First-principles data

At the r2SCAN level, amorphous Fe63B22Zr15 (remark: a learned potential made the glass) shows a specific heat capacity in the harmonic approximation at 500 K of 0.459 J g⁻¹ K⁻¹ and a specific heat capacity in the harmonic approximation at 600 K of 0.467 J g⁻¹ K⁻¹.
According to r2SCAN+U, Mn3(BO3)2 (Pnnm) (at 600 K) has a cutoff frequency for 50% of the phonon heat transport of 73 cm-1 and a cutoff frequency for 90% of the phonon heat transport of 287 cm-1.
At the r2SCAN level, the (100) surface of AlHf3N4 (Pm-3m) shows a surface energy γ of 1.37 J m-2.
At the PBEsol level, BaScLiSSe$_{2}$ (Cmcm) (+2% biaxial strain in the (100) plane, other dimensions held) shows a lowest optical phonon frequency at Γ (imaginary shown as negative) of 61.22 cm-1, an ε$_{∞}$ (isotropic average) of 7.152 and a long-wavelength refractive index n$_{∞}$ averaged over polarisation directions of 2.674.
In the lab, NbCo2 (Fd-3m) shows a volume of 12.95 Å³/atom (diffraction). According to r2SCAN, C15 NbCo$_{2}$ (Fd$\bar{3}$m) has a volume per atom of 13.0 Å³/atom.
According to r2SCAN, Sc$_{2}$Cu$_{5}$Al$_{5}$ intermetallic (Pmmm) has a spectral position of the reflectivity minimum of 510 nm and a reflectance at the local minimum of the reflection spectrum of 50 %.
At the r2SCAN+U level, double perovskite LiLa$_{2}$NbO$_{6}$ shows a bulk modulus K of 103 GPa.
At the r2SCAN level, HfTi3Ru4 (R-3m) (remark: 42% if the elements aren't told apart) shows a surface area fraction of the dominant form on the equilibrium crystal shape of 23.3 %.
At the r2SCAN+rVV10 level, C$_{15}$H$_{26}$Br$_{2}$N$_{2}$Zn (P1) shows a C$_{11}$ of 20.7 GPa, a C$_{12}$ of 9.4 GPa, a C$_{13}$ of 8.0 GPa, a C$_{22}$ of 19.5 GPa, a C$_{23}$ of 6.0 GPa and a C$_{33}$ of 25.0 GPa.
At the r2SCAN + spin-orbit coupling level, Cd2(BO3)(OH)·H2O (P1) shows a valence-band spin splitting Δ$_{v}$ of 4 meV and a spin splitting Δ$_{CB}$ of 0.00 meV.
At the HSE06 level, calcium cadmium oxide (Ca$_{2}$CdO$_{3}$) (Immm) shows a theoretical energy gap of 2.14 eV.
As measured, GdNbO4 (C2/c) has a band gap of 4.93 eV (monoclinic fergusonite, powder, UV-vis diffuse reflectance). At the HSE06 level, fergusonite gadolinium niobate shows a theoretical minimum vertical gap between the valence and conduction bands of 5.38 eV and a theoretical E$_{g}$ (with SOC) of 5.24 eV.
At the PBEsol level, Si3GeN4O2 (P1) shows a formation enthalpy of -1.39 eV atom⁻¹.
According to r2SCAN+rVV10, NbVPt4 (Pmmm) has a bulk modulus K of 261 GPa.
At the r2SCAN+rVV10 level, Tl3Tb2ErSe6 (C2/m) (remark: 4f levels left out) shows a convex hull distance ΔE$_{hull}$ of 0.0 meV atom⁻¹, a mass density of 7.66 g/cc and a formation enthalpy with spin-orbit coupling of -1.572 eV atom⁻¹.
At the r2SCAN level, barium yttrium fluoride (BaYF$_{5}$) (P4/mmm) shows an electron effective mass in the ab plane of 0.57 m_e and an electron mass parallel to the c-axis of 1.2 m_e.